Simulation summary

PET-OMat-S (machine-learned potential) run on Cd₂BaRb₂Se₄ in C2/m finished: lowest optical phonon frequency at Γ (imaginary shown as negative) = 33.76 cm^-1
HSE12s run on HfSn₃O₈ in P4̄m2, at 2.5 GPa finished: lowest optical phonon frequency at Γ (imaginary shown as negative) = 47.54 cm^-1
HSE06 run on Al5N2As3 in Imm2 finished: lowest optical phonon frequency at Γ (imaginary shown as negative) = 89.85 cm^-1
PET-MAD-S 1.6 (machine-learned potential) run on Zr₈Sc in P6/mmm finished: lowest optical phonon frequency at Γ (imaginary shown as negative) = 95.98 cm^-1
r2SCAN run on Bi₂Mg₂Ca in P3̄m1 finished: lowest optical phonon frequency at Γ (imaginary shown as negative) = 58.64 cm^-1, directionally averaged lattice thermal conductivity κ_L at 300 K = 4.766 W m-1 K-1, lattice thermal conductivity perpendicular to the c axis at 300 K = 4.821 W m-1 K-1, lattice thermal conductivity in the c direction at 300 K = 4.657 W m-1 K-1, mean κ_lat of the monoisotopic crystal at T = 300 K = 4.795 W m-1 K-1; vs experimental value: thermal conductivity 2.91 W/(m K) (polycrystal, 295 K, less the electrons' part, measured total less Wiedemann-Franz electronic part), thermal conductivity 2.9 W/(m K) (polycrystal, 302 K, less the electrons' part)
HSE06 run on AlRuBa₂O₆ in Fm3̄m, +3% shear strain between [110] and [001] (remark: not the ground state) finished: lowest optical phonon frequency at Γ (imaginary shown as negative) = 135.2 cm^-1
PBEsol run on Ga₃W in Pmm2 finished: lowest optical phonon frequency at Γ (imaginary shown as negative) = 69.78 cm^-1
PBEsol run on Rb2InBiCl6 in R3 finished: lowest optical phonon frequency at Γ (imaginary shown as negative) = 44.67 cm^-1, ⟨ε_∞⟩ = 4.064, n_avg (long-wavelength limit, mean over directions) = 2.016